DFT results

r2SCAN+U run on marinite lithium manganese sulfate, at 300 K finished: median free path (heat carriers) = 13 nm, median speed (heat carriers) = 2.8 km/s
HSE06+SOC run on KNO2 [Cm], holes finished: Seebeck coefficient at 600 K (doping 1e+18 per cm³) = 809 μV/K, Seebeck coefficient at 600 K (doping 1e+19 per cm³) = 610 μV/K, Seebeck coefficient at 600 K (doping 1e+20 per cm³) = 412 μV/K, Seebeck coefficient at 600 K (doping 1e+21 per cm³) = 219 μV/K
HSE run on monoclinic Cu4Hg2SiGeS8 [#6], -1% uniaxial strain along [100] finished: calculated band gap = 1.5 eV
r2SCAN+SOC run on Cu2InAlS4 [I-42m] (remark: The undoped crystal's own electrons and holes change the coefficient by 10 μV/K or more up to 10¹⁸ per cm³ at 900 K, and the second set's often at heavier doping and lower temperature too. Those values hang on the gap, and on giving electrons and holes the same relaxation time. r2SCAN usually makes a gap too narrow. HSE06 gives these bands a gap of 1.75 eV) finished: undoped conductivity over relaxation time (600 K) = 0.0011 ×10¹⁸ per Ω m s, undoped conductivity over relaxation time (900 K) = 0.038 ×10¹⁸ per Ω m s
r2SCAN+U run on monoclinic La2MgMnO6 [#12] finished: bulk modulus = 166 GPa
r2SCAN+U run on monoclinic Bi3WO7 [#5] finished: mean Bader basin volume (Bi) = 18.4 Å³, mean Bader basin volume (W) = 10.1 Å³, mean Bader basin volume (O) = 14.0 Å³
r²SCAN run on Hf2ZrAs2 [P4/mbm] finished: bulk modulus = 140 GPa
r²SCAN run on orthorhombic TaNi3Pd2 [#65] finished: absorption of a small sphere in water (400 to 700 nm) = 10 μm²/μm³, absorption of a small sphere in water (700 to 1350 nm) = 2.8 μm²/μm³
r²SCAN run on orthorhombic NbNiGe [#62] finished: volume = 14 Å³ per atom
vdW-DF2 run on monoclinic Cd2Hg2Se3Te [#6] finished: formation energy = -0.3 eV per atom
r2SCAN shifted to the HSE06 gap run on monoclinic K2Zr6O13 [#12] finished: refractive index at 589 nm (along b) = 1.87, refractive index at 589 nm (at 4° from a) = 1.89, refractive index at 589 nm (nearly perpendicular to the ab plane) = 1.95
r²SCAN run on tetragonal FrTaN2 [#122] finished: electron mass (in the ab plane) = 0.49 m_e, electron mass (along c) = 0.68 m_e
HSE run on monoclinic B4PoO8 [#15] finished: calculated band gap = 5.4 eV
MACE-MPA-0 (machine-learned potential) run on MoCo5Si4 [P4/mmm] (remark: without LO-TO splitting) finished: highest zone-center phonon frequency = 421 cm⁻¹
r2SCAN+rVV10 run on monoclinic Na2In2As3 [#12] finished: formation energy = -0.4 eV per atom
HSE run on orthorhombic barium trisulfide [#63], on the lattice of BaSe3 finished: calculated smallest direct gap = 2.190 eV [expt.: BaS3 (P-421m): optical gap 2.6 eV (give or take 0.1, at room temperature, from a Tauc plot of transmittance, on a polycrystalline film)]